Calculated properties

YFe2Ge2 [I4/mmm] (double counting: fixed, bands: pbesol, kelvin: 600) was studied in PBEsol+DMFT at 600 K with a fixed double counting, paramagnetic, where its paramagnet's gap by DMFT equals 0.0 eV, its mass enhancement by DMFT equals 3.39, its electronic heat capacity coefficient γ by DMFT, per formula unit equals 57.5 mJ/(mol K²), its paramagnet's largest lasting local moment along one axis by DMFT equals 1.60 μB and its largest instantaneous local moment along one axis by DMFT equals 2.24 μB. Experiment gives YFe2Ge2 (I4/mmm) a Sommerfeld coefficient of 100 mJ/(mol K²) (roughly). Experiment gives YFe2Ge2 (ThCr2Si2 type, I4/mmm) a band gap of 0 eV (a metal, no gap).

L10 NiPt [P4/mmm] (double counting: fixed, bands: r2scan, kelvin: 600) was studied in r2SCAN+DMFT at 600 K with a fixed double counting, paramagnetic, where its paramagnet's gap by DMFT equals 0.0 eV, its mass enhancement by DMFT equals 1.48, its electronic heat capacity coefficient γ by DMFT, per formula unit equals 9.1 mJ/(mol K²), its paramagnet's largest lasting local moment along one axis by DMFT equals 0.23 μB and its largest instantaneous local moment along one axis by DMFT equals 1.05 μB. In the lab, Pt0.5Ni0.5 (alloy, disordered fcc, Fm-3m) shows a band gap of 0 eV (a metal, no gap) and a Sommerfeld coefficient of 12.81 mJ/(mol K²) (polycrystal, disordered, low-temperature specific heat).

Ti3GeC2 [P63/mmc] (double counting: fixed, bands: pbesol, kelvin: 600) was studied in PBEsol+DMFT at 600 K with a fixed double counting, paramagnetic, where its paramagnet's gap by DMFT equals 0.0 eV, its mass enhancement by DMFT equals 1.11, its electronic heat capacity coefficient γ by DMFT, per formula unit equals 5.6 mJ/(mol K²), its paramagnet's largest lasting local moment along one axis by DMFT equals 0.05 μB and its largest instantaneous local moment along one axis by DMFT equals 1.55 μB. In experiments on Ti3GeC2 (MAX phase, P63/mmc), the band gap is 0 eV (a metal, no gap) and the Sommerfeld coefficient is 6.42 mJ/(mol K²) (low-temperature heat capacity).

Within PBEsol+DMFT at 600 K with a fixed double counting, paramagnetic, β-FeB (double counting: fixed, bands: pbesol, kelvin: 600) is found to have a paramagnet's gap by DMFT of 0.0 eV, a mass enhancement by DMFT of 2.40, an electronic heat capacity coefficient γ by DMFT, per formula unit of 21.0 mJ/(mol K²), a paramagnet's largest lasting local moment along one axis by DMFT of 0.90 μB and a largest instantaneous local moment along one axis by DMFT of 1.92 μB. Measurements on FeB (Pnma) find a band gap of 0 eV (a metal, no gap) and a Sommerfeld coefficient of 10.33 mJ/(mol K²).

LaCo9Si4 [I4/mcm] (double counting: fixed, bands: pbesol, kelvin: 600) was studied in PBEsol+DMFT at 600 K with a fixed double counting, paramagnetic, where its paramagnet's gap by DMFT equals 0.0 eV, its mass enhancement by DMFT equals 1.58, its electronic heat capacity coefficient γ by DMFT, per formula unit equals 68.4 mJ/(mol K²), its paramagnet's largest lasting local moment along one axis by DMFT equals 0.36 μB and its largest instantaneous local moment along one axis by DMFT equals 1.46 μB. Experimentally, LaCo9Si4 (I4/mcm) has a band gap of 0 eV (a metal, no gap) and a Sommerfeld coefficient of 200 mJ/(mol K²) (roughly, from the heat capacity, on a polycrystal).

Within PBEsol+DMFT at 600 K with a fixed double counting, paramagnetic, CoSi2 [I4/mcm] is found to have a paramagnet's gap by DMFT of 0.0 eV, a mass enhancement by DMFT of 1.18, an electronic heat capacity coefficient γ by DMFT, per formula unit of 2.9 mJ/(mol K²), a largest instantaneous local moment along one axis by DMFT of 1.32 μB and a paramagnet's largest lasting local moment along one axis by DMFT of 0.07 μB. As measured, CoSi2 (Fm-3m) has a Sommerfeld coefficient of 3.69 mJ/(mol K²) (low-temperature specific heat).

W2B [I4/mcm] was studied in PBEsol+DMFT at 600 K with a fixed double counting, paramagnetic, where its paramagnet's gap by DMFT equals 0.0 eV, its mass enhancement by DMFT equals 1.08, its electronic heat capacity coefficient γ by DMFT, per formula unit equals 4.5 mJ/(mol K²), its instantaneous local moment by DMFT equals 1.701 μB and its lasting local moment by DMFT equals 0.05 μB. In the lab, it shows a band gap of 0 eV (a metal, no gap) and a Sommerfeld coefficient of 5.19 mJ/(mol K²).

NbO [Pm-3m] (double counting: following, bands: r2scan, kelvin: 600) was studied in r2SCAN+DMFT at 600 K, paramagnetic, where its paramagnet's gap by DMFT equals 0.0 eV, its mass enhancement by DMFT equals 1.11, its electronic heat capacity coefficient γ by DMFT, per formula unit equals 2.2 mJ/(mol K²), its paramagnet's largest lasting local moment along one axis by DMFT equals 0.12 μB and its largest instantaneous local moment along one axis by DMFT equals 1.56 μB. Experiment gives NbO (Pm-3m) a band gap of 0 eV (a metal, no gap). Experiment gives NbO (ordered defect NaCl, Pm-3m) a Sommerfeld coefficient of 2.48 mJ/(mol K²).

Cr2GeC MAX phase [P63/mmc] (double counting: fixed, bands: pbesol, kelvin: 600) was studied in PBEsol+DMFT at 600 K with a fixed double counting, paramagnetic, where its paramagnet's gap by DMFT equals 0.0 eV, its mass enhancement by DMFT equals 1.79, its electronic heat capacity coefficient γ by DMFT, per formula unit equals 17.4 mJ/(mol K²), its paramagnet's largest lasting local moment along one axis by DMFT equals 0.74 μB and its largest instantaneous local moment along one axis by DMFT equals 2.10 μB. In experiments on Cr2GeC (Cr2AlC type, P63/mmc), the band gap is 0 eV (a metal, no gap) and the Sommerfeld coefficient is 26.12 mJ/(mol K²) (specific heat).

Within PBEsol+DMFT at 600 K with a fixed double counting, paramagnetic, CrB-type NbB [Cmcm] is found to have a paramagnet's gap by DMFT of 0.0 eV, a mass enhancement by DMFT of 1.07, an electronic heat capacity coefficient γ by DMFT, per formula unit of 1.3 mJ/(mol K²), a largest instantaneous local moment along one axis by DMFT of 1.68 μB and a paramagnet's largest lasting local moment along one axis by DMFT of 0.05 μB. When it is measured, the band gap is 0 eV (B_f, a metal, no gap) and the Sommerfeld coefficient is 1.39 mJ/(mol K²) (traces of Nb3B2).

epsilon-NbN was studied in PBEsol+DMFT at 600 K with a fixed double counting, paramagnetic, where its paramagnet's gap by DMFT equals 0.0 eV, its mass enhancement by DMFT equals 1.14, its electronic heat capacity coefficient γ by DMFT, per formula unit equals 3.9 mJ/(mol K²), its largest instantaneous local moment along one axis by DMFT equals 1.60 μB and its paramagnet's largest lasting local moment along one axis by DMFT equals 0.14 μB. Measurements on NbN (phase not stated) find a Sommerfeld coefficient of 2.6 mJ/(mol K²) (low-temperature specific heat). Measurements on NbN (δ, cubic, Fm-3m) find a band gap of 0 eV (a metal, no gap).

Within r2SCAN+DMFT at 600 K with a fixed double counting, paramagnetic, Ti2AlN [P63/mmc] is found to have a paramagnet's gap by DMFT of 0.0 eV, a mass enhancement by DMFT of 1.15, an electronic heat capacity coefficient γ by DMFT, per formula unit of 4.8 mJ/(mol K²), a largest instantaneous local moment along one axis by DMFT of 1.54 μB and a paramagnet's largest lasting local moment along one axis by DMFT of 0.08 μB. Experiment gives Ti2AlN (P63/mmc) a band gap of 0 eV (MAX phase, a metal, no gap) and a Sommerfeld coefficient of 5.92 mJ/(mol K²) (MAX phase, low-temperature heat capacity).